Calculated properties

Compound	Symmetry	System	Theory	Remark	Result	observed
GaPdO2	R-3m	-	DFT (r2SCAN)	-	real part of the dielectric function at 633 nm 2.4; imaginary permittivity ε″ at 633 nm 3.7	-
TiGeSi	C2/c	Sb in dilute solid solution	DFT (r2SCAN)	it replaces Si	heat of solution ΔH_sol at the solubility limit 0.46 eV; ΔV 10.1 Å³ per solute atom	-
calcium selenate	I4_1/a	-	hybrid DFT (HSE06)	-	high-frequency dielectric constant ε∞ 2.99; refractive index (RI) 1.73; birefringence magnitude 0.020; below-gap reflectance 0.072; clamped-ion polarisability 7.08 Å³ per formula unit	-
SnTiO3	P-1	Ga substituting for Ti, 1 in 6	rVV10	doubtful: it relaxed to a cell whose proportions differ from the given one's by over 8%	calculated largest gap near EF 1.210 eV; calculated highest occupied to lowest unoccupied eigenvalue gap 0.000 eV	undoped SnTiO3 (R-3): band gap 1.82 eV (powder, diffuse reflectance)
orthorhombic calcium titanate	-	titanium vacancy, in the growth that favours it most	r²SCAN with HSE06 band edges	By its imaginary polar vibration the perfect crystal would distort at 0 K, and these numbers are for the undistorted form	formation energy at the VBM for charge state +2 3.06 eV; formation energy at the VBM for charge state +1 4.29 eV; formation energy at the VBM for charge state 0 5.57 eV; formation energy at the VBM for charge state -1 7.49 eV; formation energy at the VBM for charge state -2 9.44 eV; formation energy at the VBM for charge state -4 11.45 eV	-
tetragonal CuAlS2(101)/monoclinic LaTaO4(100) stack	-	-	r²SCAN+rVV10 with HSE06 band edges	-	ΔEv (film relative to the substrate) 1.47 eV; ΔEc (film relative to the substrate) -0.40 eV	-
Ga4Pd3MgCa2	P-4m2	-	DFT (r2SCAN)	-	real part of the dielectric function at 633 nm -15; imaginary permittivity ε″ at 633 nm 8.2	-
Mo5PaO16	P2	-	r²SCAN+U shifted to the HSE06 gap	-	calculated optical absorption onset relative to Eg 0.15 eV; absorption threshold for vertical transitions at α = 10 μm⁻¹ 2.08 eV; ideal PCE at 0.5 μm absorber thickness (direct transitions only) 23.4 %	-
amorphous Si23As10Te67	-	-	r²SCAN+rVV10	a learned potential made the glass	mass density 4.709 g/cm3; Young's modulus 17.408 GPa; average coordination number 2.597; average bond length 2.580 Å; energy of formation from the elements 0.041 eV/atom	-
Ga4HgSb4Te	Cm	temperature: 300	r²SCAN+rVV10	-	lattice contribution to the thermal conductivity at 300 K, maximized over direction (Boltzmann equation, r2SCAN functional) 4.16 W/m-K; average lattice thermal conductivity κL at 300 K without isotope scattering (Boltzmann transport equation, r2SCAN) 2.98 W/m-K; r2SCAN BTE 4ph share of heat-carrying phonon scattering at T = 300 K 23.1 %; r2SCAN BTE mean free path Λ50 at 50% thermal conductivity accumulation at 300 K 31.8 nm; lattice thermal conductivity κa at 300 K from r2SCAN BTE calculations 2.53 W/m-K; b-axis κl at T = 300 K obtained by solving the BTE with the r²SCAN functional 4.16 W/m-K	-
WVZn2O6	P2_1/c	-	r²SCAN+U	-	C46 5.4 GPa	-
AgSc3Mg4	P4/mmm	(110) face, 4.9 Å film	HISS	-	calculated band gap 0.0 eV	-
TiAg3TlTe4	P-43m	-	r²SCAN+rVV10	-	splitting of the top two valence bands 0.00 eV	-
Ag2AcBS4	I222	-3.6% uniaxial strain along [100], other dimensions held	hybrid DFT (HSE06)	-	calculated direct band gap 1.475 eV	-
TaTiCAs	P6_3mc	-	DFT (r2SCAN)	-	nearest-neighbour bond length d(Ti–C) 2.19 Å; nearest-neighbour bond length d(Ta–C) 2.22 Å; nearest-neighbour bond length d(Ti–As) 2.61 Å	-
BiIn4Te3	I4/mmm	-	PET-MAD-S 1.6 (machine-learned potential)	without LO-TO splitting	highest optical phonon frequency at Γ 122 cm⁻¹	-